Calculated properties

We ran r2SCAN on V2LiNaO6 [C2/c] and found that its volume is 13.3 Å³ per atom. In experiments on V2LiNaO6 (C2/c), the volume is 13.27 Å³/atom (diffraction).